First-principles data

| Compound | Symmetry | expt. | Theory | Remark | Result |
|---|---|---|---|---|---|
| Sc3InS6 | R3 | - | r²SCAN | - | a-axis lattice thermal conductivity at 300 K (r2SCAN, phonon BTE) 2.75 W m⁻¹ K⁻¹; component of the lattice thermal conductivity tensor along b at 300 K (DFT-r2SCAN, BTE) 2.75 W m⁻¹ K⁻¹; κL along c at 300 K (r2SCAN-BTE) 3.15 W m⁻¹ K⁻¹; phonon mean-free-path at a normalised accumulated thermal conductivity of 0.5 at 300 K (Peierls–Boltzmann equation, r²SCAN) 47.7 nm; lattice contribution to the thermal conductivity at 300 K (directional average, single isotope per element, r2SCAN + BTE) 2.89 W m⁻¹ K⁻¹; four-phonon scattering fraction for heat-carrying modes at 300 K from the Boltzmann transport equation with r2SCAN 5.7 % |
| 2H-WS2 | P63/mmc | thermal conductivity = 124 W/(m K) (in the basal plane, 295 K), thermal conductivity = 2.9 W/(m K) (along c, 295 K, frequency-domain thermoreflectance) | r2SCAN+rVV10 | - | a-axis lattice thermal conductivity at 300 K (r2SCAN, phonon BTE) 201.54 W m⁻¹ K⁻¹; component of the lattice thermal conductivity tensor along b at 300 K (DFT-r2SCAN, BTE) 201.54 W m⁻¹ K⁻¹; κL along c at 300 K (r2SCAN-BTE) 3.85 W m⁻¹ K⁻¹; phonon mean-free-path at a normalised accumulated thermal conductivity of 0.5 at 300 K (Peierls–Boltzmann equation, r²SCAN) 370.6 nm; lattice contribution to the thermal conductivity at 300 K (directional average, single isotope per element, r2SCAN + BTE) 185.25 W m⁻¹ K⁻¹; four-phonon scattering fraction for heat-carrying modes at 300 K from the Boltzmann transport equation with r2SCAN 4.5 % |
| AuSbTe | P-1 | - | r2SCAN+rVV10 | without scattering by electrons; metallic, and in good metals electrons carry most of the heat; the lattice part leaves out scattering by electrons, so may be too high | a-axis lattice thermal conductivity at 300 K (r2SCAN, phonon BTE) 3.75 W m⁻¹ K⁻¹; component of the lattice thermal conductivity tensor along b at 300 K (DFT-r2SCAN, BTE) 2.02 W m⁻¹ K⁻¹; κL along c at 300 K (r2SCAN-BTE) 3.57 W m⁻¹ K⁻¹; lattice contribution to the thermal conductivity at 300 K (directional average, single isotope per element, r2SCAN + BTE) 3.00 W m⁻¹ K⁻¹; max. principal κL (300 K, BTE, r2SCAN) 4.87 W m⁻¹ K⁻¹ |
| barium strontium zinc phosphide (BaSrZnP2) | Cmc21 | - | r2SCAN+rVV10 | - | a-axis lattice thermal conductivity at 300 K (r2SCAN, phonon BTE) 2.37 W m⁻¹ K⁻¹; component of the lattice thermal conductivity tensor along b at 300 K (DFT-r2SCAN, BTE) 1.09 W m⁻¹ K⁻¹; κL along c at 300 K (r2SCAN-BTE) 1.47 W m⁻¹ K⁻¹; phonon mean-free-path at a normalised accumulated thermal conductivity of 0.5 at 300 K (Peierls–Boltzmann equation, r²SCAN) 20.0 nm; lattice contribution to the thermal conductivity at 300 K (directional average, single isotope per element, r2SCAN + BTE) 1.65 W m⁻¹ K⁻¹; four-phonon scattering fraction for heat-carrying modes at 300 K from the Boltzmann transport equation with r2SCAN 13.2 % |